With r²SCAN with HSE06 band edges, we obtain for an O-for-As substitution in chalcopyrite ZnSiAs2 a (+/-) charge transition level above the VBM of 1.08 eV and a (+/-) charge transition level below the CBM of 0.69 eV.
With r2SCAN, we obtain for a (211)-oriented Tm3Ni6Al2 surface (Im-3m, cubic) (outermost layer Al (out of Ni6Al2), subsurface 2 Tm, 2 Ni (out of 3 Ni) and 2 Al) an electron work function of 3.82 eV.
Calculations on YMn2O5 (Pbam) with r2SCAN yield a G of 92 GPa and a Young's modulus of 236 GPa.
When unstrained Mn2V2O7 (C2/m) is measured, the volume is 12.85 Å³/atom (diffraction). With r²SCAN+rVV10, we obtain for β-Mn2V2O7 ((001)-plane biaxial strain: -2.4%) a volume of 12.0 Å^3/atom.
Calculations on interstitial Sn in beta-SnB4O7 with r²SCAN with HSE06 band edges (remark: further charges may be stable) yield a (4+/2+) charge transition level above the VBM of 1.91 eV, a (4+/2+) charge transition level below the CBM of 2.89 eV, a (2+/+) charge transition level above the VBM of 3.07 eV, a (2+/+) charge transition level below the CBM of 1.72 eV, a (+/0) charge transition level above the VBM of 3.10 eV and a (+/0) charge transition level below the CBM of 1.69 eV.
With r2SCAN, we obtain for Ti8NiCu3 (P4/mmm, tetragonal) a principal EFG component V_zz at the Ni site of -1.47 ×10²¹ V/m², a nickel electric field gradient (EFG) asymmetry parameter of 0.00, a size of the Ni NMR quadrupolar coupling C_Q of 5.77 MHz and a Ni NQR frequency ν_NQR (highest line) of 2.89 MHz.
With r2SCAN, we obtain for YRuPd2Ga4 (R-3m, rhombohedral) a volume-normalized absorption cross section of a small nanosphere in water (400–700 nm) of 16 μm²/μm³ and a volume-normalized absorption cross section of a small nanosphere in water (700–1350 nm) of 5.9 μm²/μm³.
With r²SCAN shifted to the HSE06 gap, we obtain for NaGeNbO5 (C2/c) a static refractive index n(0) of 1.95, an electronic dielectric constant of 3.80, a n(589 nm) of 2.00, a birefringence Δn at long wavelengths of 0.124, a birefringence at a wavelength of 589 nm of 0.145 and an Abbe coefficient of 26.
With r2SCAN, we obtain for a (101)-oriented NdCo2B2 surface (I4/mmm, tetragonal) (outermost layer B, subsurface Co) an electron work function of 4.64 eV.
Calculations on RbTlGe2Cl6 (C2/c, monoclinic) with r²SCAN+rVV10 yield a principal EFG component V_zz at the Rb site of -2.72 ×10²¹ V/m², a rubidium electric field gradient (EFG) asymmetry parameter of 0.61, a size of the Rb NMR quadrupolar coupling C_Q of 8.78 MHz, a Rb NQR frequency ν_NQR (highest line) of 4.65 MHz, a principal EFG component V_zz at the Tl site of 3.89 ×10²¹ V/m² and a thallium electric field gradient (EFG) asymmetry parameter of 0.26.
With r²SCAN+U+rVV10, we obtain for NH4FePO4·H2O (Pc, monoclinic) a largest sphere-integrated spin magnetisation of 3.43 μ_B and an energy of the lowest competing magnetic order relative to the lowest altermagnetic order of -0.6 meV per magnetic atom.
Calculations on C12H23NO4 (Cc, monoclinic) with r²SCAN+rVV10 yield a principal EFG component V_zz at the N site of 3.43 ×10²¹ V/m², a nitrogen electric field gradient (EFG) asymmetry parameter of 0.88, a size of the N NMR quadrupolar coupling C_Q of 1.70 MHz and a N NQR frequency ν_NQR (highest line) of 1.65 MHz.